Simulation summary

SnSb4Te7 (P-3m1, trigonal); r2SCAN+rVV10; average volume per atom: 32.6 Å3/atom
Ni2TiSi2 (I4/mmm, tetragonal); DFT-r2SCAN; signed spin polarisation of the current (majority +, minority −): -1 %; smallest principal plasma frequency: 3.86 eV; plasma frequency maximized over polarization directions: 5.55 eV; product of bulk resistivity and electron mean free path: 10.1 10⁻¹⁶ Ω m²; ρλ along the best axis: 7.0 10⁻¹⁶ Ω m²; resistivity–mean free path product along the least favorable axis: 12.9 10⁻¹⁶ Ω m²
tricobalt phosphide (I-4, tetragonal); DFT-PBE; maximum magnetic moment on an individual atom: 1.41 μ_B; spontaneous magnetization: 0.78 T; absolute value of the spin polarization at E_F: 55 %; energy gain of the FM state over the most stable alternative spin configuration: 25 meV per magnetic atom
Ga3Dy (Pm-3m, cubic); r2SCAN, at 300 K with vibrations; vibrationally corrected r²SCAN volume at 300 K: 19.25 Å3/atom; vs experiment: volume = 19.48 Å³/atom (diffraction)
CuB6S2 (C2/m, monoclinic), ISPIN = 1; DFT-PBE; formation energy per atom: -0.11 eV per atom
tetragonal calcium metasilicate perovskite (I4/mcm, tetragonal); DFT-HSE06; calculated lowest direct bandgap: 5.98 eV
table salt; HSE06@PBE; calculated E_g: 6.49 eV; vs experiment: optical gap = 7.9 eV (lowest absorption peak)
EuCaN2 (C2/m, monoclinic); DFT-r2SCAN; density: 5.23 g/cm^3; energy relative to competing phases: 10 meV per atom; E_coh per atom: 4.43 eV per atom; electronic DOS g(E_F): 0.13 per eV per atom
CsKMnGa4O9 (Cmcm); r2SCAN+U; maximum magnetic moment on an individual atom: 2.67 μ_B; spontaneous magnetization: 0.00 T; energy gain of the FM state over the most stable alternative spin configuration: -3 meV per magnetic atom
cubic NaTaO3 (Pm-3m); r2SCAN+rVV10; wavenumber of the softest optical phonon: -67 1/cm; max. Gamma-point phonon frequency (incl. LO/TO splitting): 885 1/cm
ZnNaAs (P4/nmm, tetragonal); DFT-PBEsol; lattice parameter a: 4.123 Å; lattice constant c: 7.042 Å; density: 4.530 g/cm^3; mean nearest-neighbour distance: 2.725 Å; smallest first-neighbour distance of arsenic: 2.569 Å; largest As–ligand distance in the first coordination shell: 2.569 Å; vs experiment: a = 4.176 Å
spinel magnesium indium selenide; r2SCAN+rVV10; formation energy per atom: -0.91 eV per atom
K2SiO3 (Cmcm); r2SCAN+rVV10; density: 2.63 g/cm^3; E_coh per atom: 5.09 eV per atom; vs experiment: K2SiO3 (orthorhombic): density = 2.417 g/cm³
Ba2Pt (Fm-3m); r2SCAN+rVV10; density: 7.13 g/cm^3; E_coh per atom: 4.19 eV per atom; electronic DOS g(E_F): 0.57 per eV per atom
vanadyl molybdate (Cc, monoclinic); DFT-r2SCAN; net magnetic moment μ: 0.00 μB/atom
AuKS (Cmcm, orthorhombic), start: HSE06; G0W0 from HSE06 with spin-orbit coupling; calculated E_g: 3.71 eV
TiSi3Ru4 (Im-3m); PET-OMAD-S (machine-learned potential); shear sound speed (polycrystalline): 3.798 km/s; Debye temperature from elastic constants: 541.0 K
RbAuI4O12 (C2, monoclinic); DFT-r2SCAN; density: 5.34 g/cm^3; energy relative to competing phases: -7 meV per atom; E_coh per atom: 2.86 eV per atom
PtHfSi (F-43m, cubic); PET-OMAD-S (machine-learned potential) (remark: without LO-TO splitting); ω_max(Γ): 266 1/cm
CrCs3Cl6 (P21/c, monoclinic); DFT-PBE; net magnetic moment μ: 0.00 μB/atom
NbLa3O7 (Cmcm, orthorhombic); DFT-PBEsol; formation energy per atom: -3.41 eV per atom
VHf2B6 (R-3m, rhombohedral); DFT (LDA); bulk modulus K: 281 GPa
Pt2RbB2 (C2/m, monoclinic); DFT-r2SCAN; average volume per atom: 21.2 Å3/atom
Fe2Zn (Fd-3m); DFT-PBE; maximum magnetic moment on an individual atom: 1.97 μ_B; spontaneous magnetization: 1.18 T; absolute value of the spin polarization at E_F: 14 %; energy gain of the FM state over the most stable alternative spin configuration: 27 meV per magnetic atom
Ti2SnBaO6 (P4/mmm, tetragonal); DFT-r2SCAN (remark: doubtful); hole conductivity effective mass (directional harmonic mean): 1.509 m_e
RhRu (P-3m1, trigonal); DFT-r2SCAN; DOS within ~0.2 eV of E_F: 0.978 states/eV per atom; Fermi-surface average of v_F: 4.750 10⁵ m/s; orientationally averaged unscreened plasma frequency: 7.608 eV; in-plane Drude plasma frequency: 8.102 eV; intraband plasma energy for polarisation parallel to the c axis: 6.508 eV; direction-averaged ρλ: 4.937 10⁻¹⁶ Ω m²
Sr2Ag2NiO2Se2 (I4/mmm); r2SCAN linear response, Monte Carlo; linear-response Néel temperature T_N: 150 K
CuPdH (P4/mmm, tetragonal); linear response in r2SCAN; electron-phonon coupling constant λ: 0.41
TlKF4 (P21/m, monoclinic); DD-r2SCANH with spin-orbit coupling; DD-r2SCANH minimum direct gap minus fundamental gap: 0.04 eV
UXeF9 (P-1, triclinic); r2SCAN+D4; maximum magnetic moment on an individual atom: 0.85 μ_B; spontaneous magnetization: 0.00 T; energy gain of the FM state over the most stable alternative spin configuration: -1 meV per magnetic atom
Ga2NP (P-4m2, tetragonal); PET-OMAD-S (machine-learned potential); bulk modulus K: 114 GPa
CaSi5P5F2 (P-3m1, trigonal); r2SCAN+rVV10; net magnetic moment μ: 0.00 μB/atom